Measured properties

## Ag (Fm-3m, 1200 K): Enthalpy of mixing of the fcc Ag-Pd solid solution with 50 at.% Pd at 1200 K, per mole of alloy atoms, from pure solid Ag and Pd (negative is exothermic)
Experimental results
value: -1300 cal/g-atom

## Ag (Fm-3m, 1200 K): Enthalpy of mixing of the fcc Ag-Pd solid solution with 40 at.% Pd at 1200 K, per mole of alloy atoms, from pure solid Ag and Pd (negative is exothermic)
Experimental results
value: -1370 cal/g-atom